DFT results

We ran DFT (r2SCAN) on CaScMg6 [P-6m2, No. 187] (remark: metallic, and in good metals electrons carry most of the heat) and found that its κ_e (Wiedemann–Franz, 300 K) is 42 W m⁻¹ K⁻¹, its K/μ is 2.17, its longitudinal sound velocity is 5.64 km/s, its shear wave velocity is 3.01 km/s, its Debye-averaged speed of sound is 3.37 km/s, its θ_Debye is 344 K and its minimum phonon thermal conductivity is 0.77 W m⁻¹ K⁻¹.
When CuAl5 [P4/mmm, No. 123] is calculated with DFT (r2SCAN) (remark: metallic, and in good metals electrons carry most of the heat), the κ_e (Wiedemann–Franz, 300 K) is 170 W m⁻¹ K⁻¹, the K/μ is 2.47, the longitudinal sound velocity is 6.57 km/s, the shear wave velocity is 3.37 km/s, the Debye-averaged speed of sound is 3.77 km/s, the θ_Debye is 455 K and the minimum phonon thermal conductivity is 1.2 W m⁻¹ K⁻¹.
When Cr3Si-type Mo3Si is calculated with DFT (r2SCAN) (remark: metallic, and in good metals electrons carry most of the heat), the κ_e (Wiedemann–Franz, 300 K) is 56 W m⁻¹ K⁻¹, the K/μ is 1.90, the longitudinal sound velocity is 7.09 km/s, the shear wave velocity is 3.94 km/s, the Debye-averaged speed of sound is 4.39 km/s, the θ_Debye is 535 K and the minimum phonon thermal conductivity is 1.4 W m⁻¹ K⁻¹. Experimentally, it has a Debye temperature of 560 K (polycrystal, calorimetric, low-temperature specific heat).
When PtGe2 [Pnnm] (at 300 K) is calculated with DFT (r2SCAN) (remark: metallic, and in good metals electrons carry most of the heat; the lattice part leaves out scattering by electrons, so may be too high), the κ_e (Wiedemann–Franz, 300 K) is 27 W m⁻¹ K⁻¹, the a-axis lattice thermal conductivity is 7.9 W m⁻¹ K⁻¹, the lattice thermal conductivity along the b axis is 9.0 W m⁻¹ K⁻¹ and the lattice thermal conductivity along [001] is 4.0 W m⁻¹ K⁻¹.
When Cu2AuZn [P4/mmm, No. 123] is calculated with DFT (r2SCAN) (remark: metallic, and in good metals electrons carry most of the heat), the κ_e (Wiedemann–Franz, 300 K) is 150 W m⁻¹ K⁻¹, the K/μ is 3.42, the longitudinal sound velocity is 4.16 km/s, the shear wave velocity is 1.91 km/s, the Debye-averaged speed of sound is 2.15 km/s, the θ_Debye is 268 K and the minimum phonon thermal conductivity is 0.78 W m⁻¹ K⁻¹.
When ScRhAgAu [Pmmm, No. 47] is calculated with DFT (r2SCAN) (remark: metallic, and in good metals electrons carry most of the heat), the κ_e (Wiedemann–Franz, 300 K) is 83 W m⁻¹ K⁻¹, the K/μ is 2.36, the longitudinal sound velocity is 4.55 km/s, the shear wave velocity is 2.37 km/s, the Debye-averaged speed of sound is 2.65 km/s, the θ_Debye is 310 K and the minimum phonon thermal conductivity is 0.80 W m⁻¹ K⁻¹.
We ran DFT (r2SCAN) on BaPd2P4 [I4/mmm, No. 139] (remark: metallic, and in good metals electrons carry most of the heat) and found that its κ_e (Wiedemann–Franz, 300 K) is 15 W m⁻¹ K⁻¹, its K/μ is 2.66, its longitudinal sound velocity is 5.07 km/s, its shear wave velocity is 2.54 km/s, its Debye-averaged speed of sound is 2.85 km/s, its θ_Debye is 312 K and its minimum phonon thermal conductivity is 0.77 W m⁻¹ K⁻¹.
We ran DFT (r2SCAN) on CaMg2 [Fd-3m] (remark: metallic, and in good metals electrons carry most of the heat) and found that its κ_e (Wiedemann–Franz, 300 K) is 79 W m⁻¹ K⁻¹, its K/μ is 1.39, its longitudinal sound velocity is 5.98 km/s, its shear wave velocity is 3.63 km/s, its Debye-averaged speed of sound is 4.01 km/s, its θ_Debye is 392 K and its minimum phonon thermal conductivity is 0.79 W m⁻¹ K⁻¹. Experimentally, CaMg2 (P63/mmc) has a Debye temperature of 426 K (from elastic constants).
We ran DFT (r2SCAN) on C14 WBe2 [P63/mmc] (remark: metallic, and in good metals electrons carry most of the heat) and found that its κ_e (Wiedemann–Franz, 300 K) is 21 W m⁻¹ K⁻¹, its K/μ is 1.23, its longitudinal sound velocity is 6.65 km/s, its shear wave velocity is 4.15 km/s, its Debye-averaged speed of sound is 4.58 km/s, its θ_Debye is 624 K and its minimum phonon thermal conductivity is 1.7 W m⁻¹ K⁻¹.
When filled skutterudite LaPt4Ge12 is calculated with DFT (r2SCAN) (remark: metallic, and in good metals electrons carry most of the heat), the κ_e (Wiedemann–Franz, 300 K) is 7.6 W m⁻¹ K⁻¹, the K/μ is 5.04, the longitudinal sound velocity is 4.04 km/s, the shear wave velocity is 1.60 km/s, the Debye-averaged speed of sound is 1.81 km/s, the θ_Debye is 202 K and the minimum phonon thermal conductivity is 0.56 W m⁻¹ K⁻¹. As measured, it has a Debye temperature of 209 K.
When SrRhGe3 [I4mm, No. 107] is calculated with DFT (r2SCAN) (remark: metallic, and in good metals electrons carry most of the heat), the κ_e (Wiedemann–Franz, 300 K) is 26 W m⁻¹ K⁻¹, the K/μ is 2.19, the longitudinal sound velocity is 4.63 km/s, the shear wave velocity is 2.47 km/s, the Debye-averaged speed of sound is 2.75 km/s, the θ_Debye is 302 K and the minimum phonon thermal conductivity is 0.72 W m⁻¹ K⁻¹.
We ran DFT (r2SCAN) on SrHg2In2 [I4/mmm, No. 139] (remark: metallic, and in good metals electrons carry most of the heat) and found that its κ_e (Wiedemann–Franz, 300 K) is 36 W m⁻¹ K⁻¹, its K/μ is 2.71, its longitudinal sound velocity is 2.78 km/s, its shear wave velocity is 1.38 km/s, its Debye-averaged speed of sound is 1.55 km/s, its θ_Debye is 153 K and its minimum phonon thermal conductivity is 0.34 W m⁻¹ K⁻¹.
We ran DFT (r2SCAN) on VAu4 [I4/m, No. 87] (at T = 300 K) (remark: metallic, and in good metals electrons carry most of the heat; the lattice part leaves out scattering by electrons, so may be too high) and found that its electronic thermal conductivity at 300 K from the Wiedemann–Franz law (PBEsol) is 15 W m⁻¹ K⁻¹, its lattice thermal conductivity κ_L is 2.2 W m⁻¹ K⁻¹, its κ_L (isotopically pure) is 2.2 W m⁻¹ K⁻¹, its lattice thermal conductivity at a grain size of 100 nm is 1.7 W m⁻¹ K⁻¹, its thermal diffusivity due to phonons is 0.93 mm²/s, its ρc_v is 2.37 MJ/(m³ K) and its heat-capacity-weighted anharmonic phonon linewidth as a percentage of frequency is 2.7.
We ran DFT (r2SCAN) on DyPtGa [Pnma, No. 62] (remark: metallic, and in good metals electrons carry most of the heat) and found that its κ_e (Wiedemann–Franz, 300 K) is 21 W m⁻¹ K⁻¹, its K/μ is 3.66, its longitudinal sound velocity is 3.73 km/s, its shear wave velocity is 1.67 km/s, its Debye-averaged speed of sound is 1.88 km/s, its θ_Debye is 209 K and its minimum phonon thermal conductivity is 0.55 W m⁻¹ K⁻¹.
When La2Ni2GeP [P-6m2, No. 187] is calculated with DFT (r2SCAN) (remark: metallic, and in good metals electrons carry most of the heat), the κ_e (Wiedemann–Franz, 300 K) is 15 W m⁻¹ K⁻¹, the K/μ is 2.50, the longitudinal sound velocity is 4.79 km/s, the shear wave velocity is 2.45 km/s, the Debye-averaged speed of sound is 2.74 km/s, the θ_Debye is 300 K and the minimum phonon thermal conductivity is 0.73 W m⁻¹ K⁻¹.
When Y3AlC3 [Pmma] is calculated with r2SCAN+rVV10 (remark: metallic, and in good metals electrons carry most of the heat), the Wiedemann–Franz estimate of the electron thermal conductivity in r2SCAN at 300 K is 22 W m⁻¹ K⁻¹, the K/μ is 1.61, the longitudinal sound velocity is 6.09 km/s, the shear wave velocity is 3.55 km/s, the Debye-averaged speed of sound is 3.94 km/s, the θ_Debye is 449 K and the minimum phonon thermal conductivity is 1.1 W m⁻¹ K⁻¹.